Reported measurements

- ScTaN2 (ScMN2-type (inverse MAX phase), P63/mmc, 8 atoms per cell, powder X-ray diffraction): unit cell volume (experimental) 85.33 Å³, or 10.67 Å³ per atom
- MgAu (Pm-3m, 2 atoms per cell, diffraction): unit cell volume (experimental) 34.97 Å³, or 17.48 Å³ per atom
- PrRh3B2 (hexagonal CeCo3B2-type, P6/mmm, Z = 1, single crystal, 293 K, single-crystal XRD): unit cell volume (experimental) 80.47 Å³, or 13.41 Å³ per atom
- Ti5Si3 (P63/mcm, Z = 2, polycrystal, 295 K, X-ray diffraction): unit cell volume (experimental) 247.9 Å³, or 15.49 Å³ per atom
- Eu3S4 (I-43d, 28 atoms per cell, diffraction): unit cell volume (experimental) 574.7 Å³, or 20.52 Å³ per atom
- C12H6BN2S2 (P-1, 46 atoms per cell, 173 K, diffraction): unit cell volume (experimental) 582 Å³, or 12.65 Å³ per atom
- NdOCl (PbFCl type, P4/nmm, 6 atoms per cell, 298 K): unit cell volume (experimental) 109.8 Å³, or 18.29 Å³ per atom
- CaMg3C4O12 (R32, hexagonal axes, Z = 3, diffraction): unit cell volume (experimental) 611.8 Å³, or 10.20 Å³ per atom
- MnSeO3 (Pnma, Z = 4, diffraction): unit cell volume (experimental) 246.5 Å³, or 12.33 Å³ per atom
- La5C2Cl9 (P-1, 32 atoms per cell, diffraction): unit cell volume (experimental) 783.5 Å³, or 24.48 Å³ per atom
- Y2Ni7 (rhombohedral Gd2Co7 type, R-3m, hexagonal axes, 54 atoms per cell, hexagonal setting, powder XRD): unit cell volume (experimental) 769.4 Å³, or 14.25 Å³ per atom
- EuGa4 (BaAl4-type tetragonal, I4/mmm, 10 atoms per cell, single crystal, 30 K, single-crystal TOF neutron diffraction): unit cell volume (experimental) 205.1 Å³, or 20.51 Å³ per atom
- Tl2CdSiTe4 (I-42m, 16 atoms per cell, powder, X-ray diffraction): unit cell volume (experimental) 497.4 Å³, or 31.09 Å³ per atom
- Co2MnGe (Cu2MnAl type, Fm-3m, Z = 4): unit cell volume (experimental) 189.6 Å³, or 11.85 Å³ per atom
- KGaH4 (Pnma, Z = 4, diffraction): unit cell volume (experimental) 366.3 Å³, or 15.26 Å³ per atom
- Li3PO4 (Pmn21, Z = 2, diffraction): unit cell volume (experimental) 155.6 Å³, or 9.72 Å³ per atom